When Eu2CuO4 (T', I4/mmm, Z = 2, ceramic, sintered 1100 C, argon annealed 885 C) is measured, the volume of the conventional unit cell is 181.3 Å³.

When BaNiO3 (hexagonal, P63/mmc, 10 atoms per cell) is measured, the volume of the conventional unit cell is 132 Å³.

When BS (rhombohedral, gamma-GaS type, R3m, hexagonal axes, Z = 6, hexagonal setting, powder X-ray diffraction) is measured, the volume of the conventional unit cell is 164.7 Å³.

When Ni (fcc, Fm-3m, 4 atoms per cell, 298 K) is measured, the volume of the conventional unit cell is 42.88 Å³.

When NaSmTiO4 (P4/nmm, Z = 2) is measured, the volume of the conventional unit cell is 178.7 Å³.

Researchers measured CsClO3 (R3m, hexagonal axes, 15 atoms per cell, 298 K, X-ray diffraction) and found that its volume of the conventional unit cell is 295 Å³.

Researchers measured LaSn3 (L1_2, Pm-3m, Z = 1) and found that its volume of the conventional unit cell is 108.5 Å³.

When Lu (cph, P63/mmc, 2 atoms per cell) is measured, the volume of the conventional unit cell is 58.88 Å³.

Researchers measured EuO (rock salt, Fm-3m, Z = 4, undoped, insulating) and found that its volume of the conventional unit cell is 135.9 Å³.

When Th7Co3 (hexagonal, P63mc, 20 atoms per cell, X-ray diffraction) is measured, the volume of the conventional unit cell is 516.3 Å³.

When PtMnSb (C1b, F-43m, 12 atoms per cell, slowly cooled from 850 C, ordered) is measured, the volume of the conventional unit cell is 238.4 Å³.

Researchers measured GdCo5 (P6/mmm, 6 atoms per cell) and found that its volume of the conventional unit cell is 85.48 Å³.

Researchers measured CuC2S2O6F6 (P-1, 17 atoms per cell, diffraction) and found that its volume of the conventional unit cell is 221.4 Å³.

When Ag3AsS3 (R3c, hexagonal axes, Z = 6, diffraction) is measured, the volume of the conventional unit cell is 881.1 Å³.

When GdBi (rock salt, Fm-3m, 8 atoms per cell) is measured, the volume of the conventional unit cell is 252.4 Å³.

Researchers measured Zr2Si (CuAl2 type (C16), I4/mcm, 12 atoms per cell, X-ray diffraction) and found that its volume of the conventional unit cell is 231.5 Å³.